{"compound": "In3TiSn2O6", "space_group": "C2/m", "method": "PBEsol+DMFT", "γ [mJ/(mol K²)]": 8.02}
{"compound": "(10-10)-oriented Y3NiIn5 surface", "space_group": "P-62m, #189", "system": "6.4 Å thick", "method": "PBEsol+DMFT", "γ [mJ/(mol K²)]": 25.497}
{"compound": "ZrTiC", "space_group": "C2/m, #12", "method": "PBEsol+DMFT", "γ [mJ/(mol K²)]": 5.028}
{"compound": "NiCu2", "space_group": "P-3m1", "system": "(0001) surface, 12.2 Å film", "method": "PBEsol+DMFT", "γ [mJ/(mol K²)]": 7.743}
{"compound": "CoNi3S4", "space_group": "P-43m, #215", "method": "PBEsol+DMFT", "γ [mJ/(mol K²)]": 21.936}
{"compound": "Co4PdPt3", "space_group": "Cm, #8", "system": "+2.25% shear deformation between [100] and [010]", "method": "PBEsol+DMFT", "γ [mJ/(mol K²)]": 151.92}
{"compound": "hexagonal close-packed titanium (Ti)", "method": "PBEsol+DMFT", "γ [mJ/(mol K²)]": 2.547, "measured": "Sommerfeld coefficient 3.5 mJ/(mol K²) (hex)"}
{"compound": "orthorhombic palladium monogermanide (PdGe)", "method": "PBEsol+DMFT", "γ [mJ/(mol K²)]": 1.078}
{"compound": "NbFeNi2", "space_group": "P4/mmm, #123", "method": "PBEsol+DMFT", "γ [mJ/(mol K²)]": 24.500}
{"compound": "TiTe3", "space_group": "P4/mmm", "method": "PBEsol+DMFT", "γ [mJ/(mol K²)]": 83.12}
{"compound": "Co4CuSe8", "space_group": "F-43m, #216", "system": "-1% (111) biaxial strain", "method": "PBEsol+DMFT", "γ [mJ/(mol K²)]": 23.09}
{"compound": "cobalt monoboride (CoB)", "space_group": "Pnma, #62", "system": "-0.75% (100) biaxial strain", "method": "PBEsol+DMFT", "γ [mJ/(mol K²)]": 0.970, "measured": "unstrained CoB (Pnma): Sommerfeld coefficient 0.66 mJ/(mol K²)"}
{"compound": "(100)-oriented Co3Ag2Al surface", "space_group": "C2/m, #12", "system": "8.1 Å thick", "method": "PBEsol+DMFT", "γ [mJ/(mol K²)]": 142.68}
{"compound": "Ta2MoGe2Si4", "space_group": "C2", "system": "at 6 GPa", "method": "PBEsol+DMFT", "γ [mJ/(mol K²)]": 6.255}
{"compound": "hexagonal iron germanide (FeGe)", "system": "under uniaxial strain of +1.5% in the [0001] direction", "method": "PBEsol+DMFT", "γ [mJ/(mol K²)]": 53.18, "measured": "FeGe (P213): Sommerfeld coefficient 10.6 mJ/(mol K²) (at low temperatures, from the heat capacity, on single crystals)"}
{"compound": "Mg2RhAl2In", "space_group": "C2/m, #12", "method": "PBEsol+DMFT", "γ [mJ/(mol K²)]": 4.794}
{"compound": "VWP2", "space_group": "P-3m1, #164", "method": "PBEsol+DMFT", "γ [mJ/(mol K²)]": 5.768}
{"compound": "Ti5TaCo6", "space_group": "Cmmm", "method": "PBEsol+DMFT", "γ [mJ/(mol K²)]": 73.73}
{"compound": "NiRu3Co2", "space_group": "Amm2", "system": "+1.5% biaxial strain in the (100) plane", "method": "PBEsol+DMFT", "γ [mJ/(mol K²)]": 37.134}
{"compound": "TaIr2Co", "space_group": "Ama2, #40", "method": "PBEsol+DMFT", "γ [mJ/(mol K²)]": 6.396}
{"compound": "ScTi", "space_group": "P-3m1, #164", "system": "(2+2) SL", "method": "PBEsol+DMFT", "γ [mJ/(mol K²)]": 9.906}
{"compound": "V4Pd4AgAu3", "space_group": "C2, #5", "method": "PBEsol+DMFT", "γ [mJ/(mol K²)]": 38.24}
{"compound": "Ba2ZrNbO6", "space_group": "P4/mmm, #123", "system": "(1+1) SL", "method": "PBEsol+DMFT", "γ [mJ/(mol K²)]": 11.22}
{"compound": "MoPt3Zn2", "space_group": "P4/mmm", "method": "PBEsol+DMFT", "γ [mJ/(mol K²)]": 7.206}
{"compound": "Ni3In", "space_group": "P63/mmc", "method": "PBEsol+DMFT", "γ [mJ/(mol K²)]": 25.104, "measured": "Sommerfeld coefficient 51.6 mJ/(mol K²) (with the phonons' share taken from Ni₃Sn, at a low temperature, from the heat capacity, on a sintered polycrystal)"}
{"compound": "(10-10)-oriented YNb2B6 surface", "space_group": "P6/mmm, #191", "system": "9.4 Å thick", "method": "PBEsol+DMFT", "γ [mJ/(mol K²)]": 9.396}
{"compound": "VWIn", "space_group": "P3m1, #156", "method": "PBEsol+DMFT", "γ [mJ/(mol K²)]": 2.388}
{"compound": "TiCo4Ge3", "space_group": "I4/mmm, #139", "system": "-1.2% (001) biaxial strain", "method": "PBEsol+DMFT", "γ [mJ/(mol K²)]": 41.104}
{"compound": "niobium subcarbide (Nb2C)", "space_group": "P-3m1, #164", "system": "+1.2% shear deformation between [1-100] and [11-20]", "method": "PBEsol+DMFT", "γ [mJ/(mol K²)]": 2.910, "measured": "unstrained Nb2C (orthorhombic): Sommerfeld coefficient 0.84 mJ/(mol K²) (low-temperature specific heat)"}
{"compound": "Zr3Ti3Ga2", "space_group": "P-6m2, #187", "system": "with the lattice vectors of Zr3Ti3Sn2", "method": "PBEsol+DMFT", "γ [mJ/(mol K²)]": 20.648}
{"compound": "FeNiP", "space_group": "P-62m, #189", "method": "PBEsol+DMFT", "γ [mJ/(mol K²)]": 26.748}
{"compound": "Zr4CuRh", "space_group": "P4/mmm", "method": "PBEsol+DMFT", "γ [mJ/(mol K²)]": 8.994}